Calculated properties

Calculations on the 193Ir Mössbauer spectrum of YbRuIrSi2 in I-4m2 with DFT-r2SCAN yield an isomer shift against Ir metal (Ir) of 0.15 mm/s.
Calculations on P-3m1 SrMg2Sb2(0001) on P-3m1 La2O3(0001) with r²SCAN+rVV10 yield a work of separation of 1.09 J/m², a shortest distance across of 2.02 Å and an interface dipole of 0.597 eV.
Calculations on Cu10Zn4FeGe5S20 in C2 with DFT-r2SCAN yield a field gradient Vzz (Fe) of -11.0 ×10²¹ V/m² and a field gradient's asymmetry (Fe) of 0.01.
With DFT-HSE06, we obtain for Y3Mg2CrS8 in R-3m a calculated least direct gap of 2.47 eV and a calculated band gap with spin-orbit coupling of 2.28 eV.
With DFT-r2SCAN, we obtain for PtTi4S8 in C2/m a states at Fermi level with spin-orbit coupling of 0.24 per eV per atom and a cohesive energy with spin-orbit coupling of 5.00 eV/atom.
Calculations on glassy Si28.6Mg6.1Sc3.4O48.9N13 with a learned potential yield a density of 2.649 g/cm³, a number density of 77.090 atoms/nm³ and a mean coordination of the cations of 4.247.
Calculations on Pb7STe6 in R-3m with PET-OMAD-S (machine-learned potential) (remark: without LO-TO splitting) yield a highest zone-center phonon frequency of 181 cm⁻¹.
Calculations on CuZn2GaTe4 in I-42m with the RPA on the bulk modulus (on r²SCAN's orbitals) yield a bulk modulus by the RPA of 52.4 GPa.
Calculations on Ti3S5 in C2/c with DFT-PBEsol yield a formation energy of -1.42 eV per atom.
Calculations on the Mo_Nb defect in zeta-Nb2O5 with r²SCAN with HSE06 band edges (remark: further charges may be stable) yield a transition level above valence band (+1/0) of 3.15 eV and a transition level below conduction band (+1/0) of 0.92 eV.
Calculations on Ag6RhF12 in R-3 with DFT-r2SCAN yield a mean Bader charge (Ag) of 1.03 e, a mean Bader charge (Rh) of 1.81 e and a mean Bader charge (F) of -0.67 e.
With HSE06 with spin–orbit coupling, we obtain for n-type conduction in BaB2S4 in Cc a Seebeck coefficient at 900 K (doping 1e+18 per cm³) of -682 μV/K, a Seebeck coefficient at 900 K (doping 1e+19 per cm³) of -484 μV/K, a Seebeck coefficient at 900 K (doping 1e+20 per cm³) of -286 μV/K and a Seebeck coefficient at 900 K (doping 1e+21 per cm³) of -98 μV/K.
Calculations on Co3S4 in C2/m with DFT-HSE06 yield a calculated band gap of 0.00 eV.
Calculations on Ba2Au3GaSn4 in P-4m2 with DFT-r2SCAN yield an interband ε2 (0.5 eV) of 64, an interband ε2 (0.75 eV) of 40, an interband ε2 (1 eV) of 25, an interband ε2 (1.25 eV) of 20, an interband ε2 (1.5 eV) of 17 and an interband ε2 (2 eV) of 16.
With r²SCAN+U, we obtain for Pb2Mn2CrO9 in P-1 an energy above hull of 0.0 meV/atom, a density of 6.51 g/cm³ and a formation energy with spin-orbit coupling of -1.682 eV/atom.
Calculations on YScMg in Cmcm with DFT-r2SCAN yield a states at the Fermi level of 0.81 per eV per atom.
With r²SCAN with hybrid band edges, we obtain for amorphous Y0.8Si0.2O1.6 on GaN (remark: a learned potential made the glass) a hole barrier of 0.941 eV.
With DFT-r2SCAN, we obtain for KSr3AlTiRu2O12 in Fd-3m a gain of a non-collinear order over the lowest collinear one of 0.0 meV per magnetic atom, a gain of a non-collinear order with the crystal held of 0.0 meV per magnetic atom, a gain of a non-coplanar order over the lowest flat or collinear one of 0.0 meV per magnetic atom, a gain of the lowest order found, collinear or not, over the try's own of 6.4 meV per magnetic atom, a net moment per magnetic atom with spins free to turn of 0.00 μB and a magnetisation with spins free to turn of 0.00 T.
With DFT-PBEsol, we obtain for Co3Ir in P3m1 a density of states within about 0.4 eV of the Fermi level of 1.177 states/eV per atom, a spin polarisation near the Fermi level of -17.92 % and a largest spin moment on one atom of 1.652 μB.
Calculations on Ba2YF7 in C2/c with DFT-r2SCAN yield a formation energy of -4.30 eV per atom.
With DFT-r2SCAN, we obtain for SrGaSi in P63/mmc a bulk modulus of 58 GPa.
Calculations on CsPbVS4 in P21/m with r²SCAN+rVV10 (remark: has imaginary modes; without LO-TO splitting) yield a highest zone-center phonon frequency of 499 cm⁻¹.
With QSGW, we obtain for Ba2AlTaO6 in Fm-3m a calculated band gap of 6.33 eV.
Calculations on BaLaPd2P2 in P-3m1 with MS0 yield a density of states within about 0.2 eV of the Fermi level of 0.244 states/eV per atom.
Calculations on Pd5Ag4Zn in P4/mmm with DFT-r2SCAN yield a plasma frequency of 6.64 eV, a rms Fermi velocity of 9.01 ×10⁵ m/s, a resistivity times mean free path of 10.7 ×10⁻¹⁶ Ω m², a lowest plasma frequency of 6.39 eV, a highest plasma frequency of 6.77 eV and a resistivity times mean free path along best axis of 9.70 ×10⁻¹⁶ Ω m².
With r²SCAN+rVV10, we obtain for Cs3LaI6 in P42/m a rms displacement along one axis at 0 K (Cs) of 0.056 Å, a rms displacement along one axis at 0 K (La) of 0.042 Å and a rms displacement along one axis at 0 K (I) of 0.055 Å.
Calculations on the Zn_Pd defect (next to 2 Fe, 4 Pd and 6 Pt) in Fe2Pt5Pd5 in C2/m (1 in 15) with SOGGA11 yield a density of states within about 0.4 eV of the Fermi level of 0.972 states/eV per atom, a spin polarisation near the Fermi level of -15.31 %, a net spin moment of the cell of 25.68 μB and a largest spin moment on one atom of 3.170 μB.
Calculations on Fe2IrZn in P4/mmm with DFT-r2SCAN yield a net magnetic moment of 1.61 μB per atom.
Calculations on PtTe in R-3m (+1.6% biaxial strain in the (0001) plane) with HSE06+D3(BJ) yield a volume of 21.5 Å³ per atom. When unstrained PtTe (R-3m) is measured, the volume is 22.65 Å³/atom (diffraction).
Calculations on HfAl2F8 in C2/m with evGW0@r²SCAN yield a calculated band gap of 6.73 eV.
Calculations on the (010) face of La2Mn2CGe2 in C2/m (10.2 Å film) with DFT-r2SCAN (remark: doubtful) yield a surface energy of 0.92 J/m².
With DFT-r2SCAN, we obtain for MgRuB in Fddd an elastic constant (C44) of 80.6 GPa, an elastic constant (C55) of 31.8 GPa and an elastic constant (C66) of 90.3 GPa.